W4Ir3RhCo2 intermetallic (space group C2, monoclinic)
functional: MACE-MPA-0 (machine-learned potential)
lowest optical phonon frequency at Γ (imaginary shown as negative): 70.17 cm-1

SrCaOTe (space group P4/nmm, tetragonal)
functional: DFT-r2SCAN
formation enthalpy: -2.5 eV per atom

Nb3Au2 intermetallic (space group I4/mmm, tetragonal)
functional: DFT-HSE06
bulk elastic modulus: 190 GPa

HgTeF6 (space group P-31c)
functional: DFT-r2SCAN
distance between the nearest tellurium and fluorine atoms: 2.07 Å
distance between the nearest mercury and fluorine atoms: 2.31 Å

Cs3Rb2NpO6 (cesium rubidium neptunium oxide) (space group C2/m, monoclinic)
functional: DFT-r2SCAN
hole effective mass mh* at 14° to the [101] axis: 1.7 m_e
mh* along b: 3.5 m_e
hole effective mass mh* at 14° to the [10−1] axis: 3.9 m_e

Cu2SiSeS2 (space group Imm2, orthorhombic), substitutional magnesium on the copper site
functional: DFT-HSE06
(+/0) thermodynamic transition level above the valence band edge: 1.22 eV
(+/0) thermodynamic transition level below the conduction band edge: 0.04 eV

FePd6Au5 intermetallic (space group Cmmm, orthorhombic)
functional: DFT-r2SCAN
distance between the nearest palladium and gold atoms: 2.71 Å
distance between the nearest iron and palladium atoms: 2.72 Å

Sb2O3 (space group P21/m)
functional: HSE06+BSE
lowest direct exciton binding energy: 0.525 eV
first bright exciton energy EX: 3.417 eV
refractive index n at 589 nm with electron-hole interaction: 2.400
experimental value: Sb2O3 (Fd-3m): refractive index 2.087 (at 589 nm)